Computed values

- cubic Mg<sub>2</sub>Ge, geometry optimized with r2SCAN: HSE06 with spin-orbit coupling calculated band gap 0.44 eV; vs experiment: band gap 0.57 eV (optical indirect gap)
- tetragonal perovskite BaTiO<sub>3</sub>, geometry optimized with r2SCAN: CAM-B3LYP calculated band gap 6.40 eV; vs experiment: band gap 3.3 eV (n-type)
- ScPtAl [Pnma], (001) surface, 15.0 Å film: optPBE-vdW calculated band gap 0.00 eV
- W3MoTe8 [P63/mmc]: HSE06 calculated band gap 1.40 eV
- GdCo<sub>2</sub>Ge<sub>2</sub> [I4/mmm, no. 139], using the NpCo<sub>2</sub>Ge<sub>2</sub> cell parameters: HSE06 (remark: doubtful: the cell isn't fully relaxed) calculated band gap 0.00 eV
- SrMgSn2Al [I-4m2]: HSE06 calculated band gap 0.00 eV
- MoCr<sub>2</sub>MnB<sub>4</sub> [Pmm2, no. 25]: r2SCAN calculated band gap 0.00 eV
- Zr<sub>2</sub>RuPtSb<sub>2</sub> [I-42d, no. 122]: HSE06 calculated band gap 1.68 eV
- Al6TeO12 [R-3]: HSE06 calculated band gap 5.69 eV
- trigonal CrAmTeO₆ [P3̄1c]: r2SCAN+U calculated band gap 0.62 eV
- alpha-B [R-3m, no. 166]: HSE06 calculated band gap 2.10 eV; vs experiment: B (phase not stated): band gap 1.55 eV (298 K)
- Sr<sub>3</sub>LiPd<sub>3</sub> [Cmcm, no. 63]: HSE06 calculated band gap 0.00 eV